Values from experiment

When Fe2CuS3 (Pnma, 24 atoms per cell, diffraction) is measured, the volume of the unit cell is 447.5 Å³. When Nb2SnC (P63/mmc, Z = 2, 293 K, powder XRD) is measured, the volume of the unit cell is 125.5 Å³. When SrFe12O19 (P63/mmc, Z = 2) is measured, the volume of the unit cell is 688.7 Å³. Researchers measured Lu(SiIr)2 (I4/mmm, Z = 2, powder X-ray diffraction of crushed crystals) and found that its volume of the unit cell is 159.4 Å³. When C15H26Br2N2Zn (P1, Z = 1, 296 K, diffraction) is measured, the volume of the unit cell is 432 Å³. When Sr2ZnGe2O7 (P-421m, 24 atoms per cell, diffraction) is measured, the volume of the unit cell is 354.1 Å³. When ThFe2 (I4/mmm, 6 atoms per cell, diffraction) is measured, the volume of the unit cell is 160.1 Å³. When Ho5Ir4Si10 (Sc5Co4Si10 type, P4/mbm, 38 atoms per cell) is measured, the volume of the unit cell is 665.2 Å³. When Nb3Ga (Pm-3n, Z = 2) is measured, the volume of the unit cell is 137.6 Å³. Researchers measured Nd3Ga5O12 (garnet, Ia-3d, 160 atoms per cell) and found that its volume of the unit cell is 1972 Å³. When H4NClO (P21/c, 28 atoms per cell, diffraction) is measured, the volume of the unit cell is 273.5 Å³. When BaLiF3 (perovskite, Pm-3m, Z = 1) is measured, the volume of the unit cell is 64 Å³. When VCuHPbO5 (Pnma, 36 atoms per cell, diffraction) is measured, the volume of the unit cell is 432.3 Å³. Researchers measured NdH12Cl3O6 (P2/c, Z = 2, 100 K, diffraction) and found that its volume of the unit cell is 505.3 Å³. Researchers measured Mg2PH7O8 (P21/c, 72 atoms per cell, 293 K, diffraction) and found that its volume of the unit cell is 619.1 Å³. When PrCuBi2 (P4/nmm, Z = 2, powder X-ray diffraction) is measured, the volume of the unit cell is 200.8 Å³. When NdFeO3 (Pnma, Z = 4, 295 K, powder XRD) is measured, the volume of the unit cell is 236.2 Å³. When C2NS2Cl3 (P212121, 32 atoms per cell, 173 K, diffraction) is measured, the volume of the unit cell is 668.2 Å³. When MgB2 (hexagonal AlB2-type, P6/mmm, 3 atoms per cell, 300 K, single-crystal x-ray diffraction) is measured, the volume of the unit cell is 29.03 Å³. When LiTi2(PO4)3 (R-3c, hexagonal axes, 108 atoms per cell) is measured, the volume of the unit cell is 1310 Å³. Researchers measured SiC (R3m, hexagonal axes, 294 atoms per cell, diffraction) and found that its volume of the unit cell is 3038 Å³. When Fe12N5 (P-31m, Z = 2, diffraction) is measured, the volume of the unit cell is 319.5 Å³. When V3Rh (A15, Pm-3n, Z = 2) is measured, the volume of the unit cell is 109.1 Å³. Researchers measured C8H7IO (Cc, 68 atoms per cell, 173 K, diffraction) and found that its volume of the unit cell is 802.3 Å³.